Calculated properties

Q: What does r2SCAN meta-GGA give for Ga₄PtPd₃ in R3?
A: The energy above hull is 0.0 meV/atom, the cohesive energy is 4.34 eV/atom, the states at Fermi level is 0.24 per eV per atom, the unenhanced Sommerfeld coefficient is 4.56 mJ/(mol K²), the density is 11.14 g/cm³ and the formation energy with spin-orbit coupling is -0.664 eV/atom.

Q: What does PET-OMAD-S (machine-learned potential) give for HfZrCO in P4/mmm?
A: The lowest optical phonon at the zone centre (negative if imaginary) is 159.0 cm⁻¹, the mean linear thermal expansion coefficient at 300 K is 7.754 10⁻⁶/K, the thermal expansion coefficient across the c axis at 300 K is 9.827 10⁻⁶/K, the thermal expansion coefficient along the c axis at 300 K is 3.608 10⁻⁶/K, the mean Grüneisen parameter at 300 K is 1.786 and the heat capacity at constant pressure at 300 K is 82.44 J/(mol K).

Task: estimate the r2SCAN meta-GGA result for GaRhY in Pnma.
Answer: vibrational entropy (50 K) 12.9 J/(mol K), vibrational entropy (100 K) 42.0 J/(mol K), vibrational entropy (200 K) 85.5 J/(mol K), vibrational entropy (298 K) 113.7 J/(mol K), vibrational entropy (600 K) 165.0 J/(mol K) and vibrational entropy (1000 K) 203.1 J/(mol K)

Task: estimate the r2SCAN meta-GGA result for Hf₂S₃ in C2/m.
Answer: energy above hull 5 meV/atom, cohesive energy 6.08 eV/atom, states at Fermi level 0.40 per eV per atom, unenhanced Sommerfeld coefficient 4.70 mJ/(mol K²), density 7.61 g/cm³ and formation energy with spin-orbit coupling -1.755 eV/atom

Q: What does r2SCAN meta-GGA give for CaSrB₁₂ in Fm3̄m?
A: The energy above hull is 1 meV/atom, the cohesive energy is 6.08 eV/atom, the states at Fermi level is 0.012 per eV per atom, the unenhanced Sommerfeld coefficient is 0.4 mJ/(mol K²) and the density is 2.96 g/cm³.

Q: What does r2SCAN meta-GGA give for Co₈Ta₅ in R3̄m?
A: The energy above hull is 104 meV/atom, the cohesive energy is 6.02 eV/atom, the states at Fermi level is 0.56 per eV per atom, the unenhanced Sommerfeld coefficient is 17.0 mJ/(mol K²), the density is 13.27 g/cm³ and the formation energy with spin-orbit coupling is -0.062 eV/atom.

Q: What does r2SCAN meta-GGA give for NdPd3S4 in Pm-3n?
A: The isochoric heat capacity (50 K) is 56.0 J/(mol K), the isochoric heat capacity (100 K) is 111.2 J/(mol K), the isochoric heat capacity (200 K) is 164.8 J/(mol K), the isochoric heat capacity (298 K) is 182.4 J/(mol K), the isochoric heat capacity (600 K) is 195.2 J/(mol K) and the isochoric heat capacity (1000 K) is 197.6 J/(mol K).

Q: What does r2SCAN meta-GGA give for Nb₅Se₈ in P6₃/mmc?
A: The energy above hull is 0.0 meV/atom, the cohesive energy is 5.07 eV/atom, the states at Fermi level is 0.34 per eV per atom, the unenhanced Sommerfeld coefficient is 10.4 mJ/(mol K²) and the density is 6.53 g/cm³.

Task: estimate the r²SCAN, quasi-harmonic to first order, at constant pressure, with the electrons' part, if any result for chalcopyrite CdSiAs₂.
Answer: heat capacity at constant pressure at 300 K by r2SCAN 91.2 J/(mol K)

Q: What does r2SCAN meta-GGA give for Ca2ZnHfS5 in Cmc21?
A: The isochoric heat capacity (50 K) is 54.0 J/(mol K), the isochoric heat capacity (100 K) is 124.2 J/(mol K), the isochoric heat capacity (200 K) is 187.2 J/(mol K), the isochoric heat capacity (298 K) is 206.1 J/(mol K), the isochoric heat capacity (600 K) is 219.6 J/(mol K) and the isochoric heat capacity (1000 K) is 222.3 J/(mol K).

Q: What does r2SCAN meta-GGA give for AlZn₂Ag₃ in P4/mmm?
A: The energy above hull is 29 meV/atom, the cohesive energy is 2.55 eV/atom, the states at Fermi level is 0.20 per eV per atom, the unenhanced Sommerfeld coefficient is 2.88 mJ/(mol K²) and the density is 8.51 g/cm³.

Q: What does r2SCAN meta-GGA give for Zn-substituted AgAl (2 of 10 Al sites)?
A: The volume change on forming from the elements is -0.19 %, the heat of formation is -0.0112 eV/atom and the energy above competing phases is 0.0142 eV/atom.

Task: estimate the r²SCAN+rVV10 result for NiCa₂ in Pnma.
Answer: energy above hull 9 meV/atom, cohesive energy 3.17 eV/atom, states at Fermi level 0.66 per eV per atom, unenhanced Sommerfeld coefficient 4.65 mJ/(mol K²) and density 2.69 g/cm³

Q: What does PBEsol+DMFT give for V₅S₄Se₆ in P3m1?
A: The electronic heat capacity coefficient γ is 45.13 mJ/(mol K²).

Q: What does PBEsol+DMFT at 600 K with a fixed double counting give for GaCr₆MgLiC₃ in Ama2 (double counting: fixed, bands: pbesol, kelvin: 600)?
A: The magnetic ions' share of the states at the poorer edge of the gap by DMFT, taken as 0 if there is no gap or a wide band sets it is 0.00 % and the electronic heat capacity coefficient by DMFT is 66 mJ/(mol K²).

Task: estimate the r2SCAN meta-GGA result for Na2S4O6·2H2O in C2.
Answer: isochoric heat capacity (50 K) 76 J/(mol K), isochoric heat capacity (100 K) 151 J/(mol K), isochoric heat capacity (200 K) 241 J/(mol K), isochoric heat capacity (298 K) 292 J/(mol K), isochoric heat capacity (600 K) 364 J/(mol K) and isochoric heat capacity (1000 K) 398 J/(mol K)

Task: estimate the r²SCAN+rVV10 result for glassy Hf₀.₉₄Y₀.₀₆O₁.₉₇ (remark: a learned potential made the glass).
Answer: vibrational entropy at 300 K 2.47 k_B per atom and zero-point energy 67.1 meV/atom

Q: What does PBEsol+DMFT give for Pt₃RhCa₂ in R3̄m?
A: The electronic heat capacity coefficient γ is 5.016 mJ/(mol K²).

Q: What does r2SCAN meta-GGA give for AlVNb in Pnma?
A: The energy above hull is 146 meV/atom, the cohesive energy is 5.11 eV/atom, the states at Fermi level is 0.82 per eV per atom, the unenhanced Sommerfeld coefficient is 5.82 mJ/(mol K²) and the density is 5.93 g/cm³.

Q: What does r2SCAN meta-GGA give for Zn₃LaN₃ in P6₃/mmc?
A: The vibrational entropy (50 K) is 16.1 J/(mol K), the vibrational entropy (100 K) is 54.6 J/(mol K), the vibrational entropy (200 K) is 124.6 J/(mol K), the vibrational entropy (298 K) is 179.2 J/(mol K), the vibrational entropy (600 K) is 290.5 J/(mol K) and the vibrational entropy (1000 K) is 377.3 J/(mol K).

Q: What does r2SCAN meta-GGA give for Ga₃Cu₄Ca₂Ge in P4̄m2?
A: The energy above hull is 52 meV/atom, the cohesive energy is 3.55 eV/atom, the states at Fermi level is 0.36 per eV per atom, the unenhanced Sommerfeld coefficient is 8.4 mJ/(mol K²) and the density is 5.87 g/cm³.

Q: What does r2SCAN meta-GGA give for NbRhAl2 in P4/mmm?
A: The energy above hull is 35 meV/atom, the cohesive energy is 5.53 eV/atom, the states at Fermi level is 0.35 per eV per atom, the unenhanced Sommerfeld coefficient is 3.28 mJ/(mol K²) and the density is 6.95 g/cm³.

Task: estimate the r2SCAN meta-GGA result for Hf₃PN in Cmcm.
Answer: energy above hull 0.0 meV/atom, cohesive energy 6.92 eV/atom, states at Fermi level 0.26 per eV per atom, unenhanced Sommerfeld coefficient 3.05 mJ/(mol K²), density 12.56 g/cm³ and formation energy with spin-orbit coupling -1.470 eV/atom

Task: estimate the PBEsol+DMFT result for VTa₃N₄ (112̄0) in P6̄m2 (5.8 Å film).
Answer: electronic heat capacity coefficient γ 20.280 mJ/(mol K²)

Q: What does r2SCAN meta-GGA give for Heusler GaMnRu₂ in Fm3̄m?
A: The heat capacity at constant pressure at 300 K is 95.2 J/(mol K), the specific heat at 300 K is 0.291 J/(g K) and the electrons part of heat capacity is 1.6 J/(mol K).

Task: estimate the r2SCAN meta-GGA result for Sc₄SiC₂S in P6̄m2.
Answer: energy above hull 71 meV/atom, cohesive energy 5.94 eV/atom, states at Fermi level 0.09 per eV per atom, unenhanced Sommerfeld coefficient 1.60 mJ/(mol K²) and density 3.43 g/cm³

Task: estimate the a learned potential, harmonic, at constant volume, on a structure that the potential relaxed and DFT didn't result for Zr2Te in Pnma (element: Te).
Answer: harmonic heat capacity at 298 K by a learned potential 71.4 J/(mol K)

When Ta3Sb (Pm-3n) is measured, the Sommerfeld coefficient is 4.28 mJ/(mol K²) (in a somewhat non-stoichiometric sample, from the heat capacity, on a sintered polycrystal).
Task: estimate the r2SCAN meta-GGA result for Ta3Sb in P4/mmm.
Answer: energy above hull 101 meV/atom, cohesive energy 6.67 eV/atom, states at Fermi level 0.51 per eV per atom, unenhanced Sommerfeld coefficient 4.80 mJ/(mol K²), density 14.74 g/cm³ and formation energy with spin-orbit coupling -0.078 eV/atom

Q: What does r2SCAN meta-GGA give for Sr₂SeO₄F₂ in C2/c?
A: The vibrational entropy (50 K) is 19.8 J/(mol K), the vibrational entropy (100 K) is 65.7 J/(mol K), the vibrational entropy (200 K) is 152.1 J/(mol K), the vibrational entropy (298 K) is 218.7 J/(mol K), the vibrational entropy (600 K) is 356.4 J/(mol K) and the vibrational entropy (1000 K) is 465.3 J/(mol K).

Task: estimate the r2SCAN meta-GGA result for Zn₄AuZr₅ in P4/mmm.
Answer: energy above hull 28 meV/atom, cohesive energy 4.13 eV/atom, states at Fermi level 0.40 per eV per atom, unenhanced Sommerfeld coefficient 9.4 mJ/(mol K²), density 8.14 g/cm³ and formation energy with spin-orbit coupling -0.356 eV/atom

Q: What does PBEsol+DMFT give for Rh4AuMg3 in P4/mmm?
A: The electronic heat capacity coefficient γ is 28.456 mJ/(mol K²).

Q: What does r²SCAN+rVV10 give for Ga₂NiS₄ in P3̄m1?
A: The vibrational entropy (50 K) is 14.7 J/(mol K), the vibrational entropy (100 K) is 52.5 J/(mol K), the vibrational entropy (200 K) is 128.8 J/(mol K), the vibrational entropy (298 K) is 187.6 J/(mol K), the vibrational entropy (600 K) is 301.7 J/(mol K) and the vibrational entropy (1000 K) is 389.2 J/(mol K).